First-principles data

In experiments on Mo1 N1 (P63mc) at ambient pressure, the band gap is 0 eV (a metal, no gap). hexagonal Mo1 N1 in P63/mmc (at 4.5 GPa) was studied in HSE06, where its computed E_g equals 0.00 eV.
orthorhombic Co3 Zr2 in Fdd2 was studied in r²SCAN, where its computed E_g equals 0.00 eV.
monoclinic N3 W1 Y1 in C2/c (at 5 GPa) was studied in DD-r²SCANH, where its computed E_g equals 3.67 eV.
chalcopyrite AuInTe2 was studied in r²SCAN, where its computed E_g equals 0.00 eV.
monoclinic Mn1 Na2 Se4 Y1 in P2/m was studied in HSE06, where its computed E_g equals 0.00 eV.
monoclinic Al1 La2 Pd2 in C2/c was studied in r²SCAN, where its computed E_g equals 0.00 eV.
Within r²SCAN0, Nb3VO10 in Pm is found to have a computed E_g of 4.11 eV.
AlNbO4 in I-4m2 was studied in DD-r²SCANH, where its computed E_g equals 3.84 eV.
Within HSE06, AgAlGeTe4 in I-4 is found to have a computed E_g of 1.23 eV.
Within HSE06, triclinic Ag1 Au3 Zn1 in P-1 is found to have a computed E_g of 0.00 eV.
tetragonal Cd1 K1 Na1 S4 Sn1 in I-4 was studied in DD-r²SCANH, where its computed E_g equals 3.88 eV.
Within rev-vdW-DF2, monoclinic As1 La6 P2 Sb3 in C2/m is found to have a computed E_g of 0.00 eV.
monoclinic Cl3 O1 Ti1 in P21 was studied in HSE06, where its computed E_g equals 3.72 eV.
tetragonal O in P42/mnm (at 1.5 GPa) was studied in TASK, where its computed E_g equals 2.48 eV.
Within r²SCAN, tetragonal Bi1 Pd2 Zn1 in P4/mmm is found to have a computed E_g of 0.00 eV.
KCdFBrCl in Cm was studied in LC-ωPBE, where its computed E_g equals 9.97 eV.
Within r²SCAN+D3(BJ)-ATM, rhombohedral Ga1 In4 N2 Sb3 in R3m is found to have a computed E_g of 0.00 eV.
Within GW (G₀W₀@PBE), orthorhombic Hf1 O2 Se2 Zr1 in Pmm2 (at 10 GPa) is found to have a computed E_g of 1.47 eV.
cubic Bi1 Li1 Ru1 Zr1 in F-43m was studied in TASK, where its computed E_g equals 0.93 eV.
trigonal Ca1 Cl6 Hg1 Pb1 in P-31c was studied in r²SCAN+rVV10, where its computed E_g equals 2.85 eV.
SrGeV2O8 in C2/c was studied in r²SCAN, where its computed E_g equals 3.54 eV.
Within HSE06, monoclinic Ge2 O7 Sc2 in P21/c is found to have a computed E_g of 6.12 eV.
Within HSE06, rhombohedral Mn1 Se8 Ti4 in R-3m is found to have a computed E_g of 0.19 eV.
Within r²SCAN, trigonal Ba1 O6 Ru1 Ti1 in P312 is found to have a computed E_g of 0.00 eV.
CaTa4O8 in Cm was studied in HSE06, where its computed E_g equals 0.00 eV.
Within HSE06, monoclinic Cl1 O3 Rb1 in P21/m (lattice parameters set to KO3Cl values) is found to have a computed E_g of 7.48 eV.
monoclinic C7H6P2 in P21 was studied in LDA, where its computed E_g equals 2.26 eV.
Within HSE06, trigonal Ba3 Hf2 O9 Zr1 in P-3m1 is found to have a computed E_g of 4.99 eV.
Within r²SCANh, C6N6O3 in P21 (+1.5% biaxial strain in the (001) plane) is found to have a computed E_g of 3.61 eV.
Within r²SCAN, Ba7Ir12B12 in R-3m is found to have a computed E_g of 0.00 eV.
Within r²SCAN, cubic Ga1 Hf1 Ir1 Os1 in F-43m is found to have a computed E_g of 0.08 eV.
cubic Cl6 Cs2 K1 Zr1 in Fm-3m was studied in HSE06, where its computed E_g equals 1.48 eV.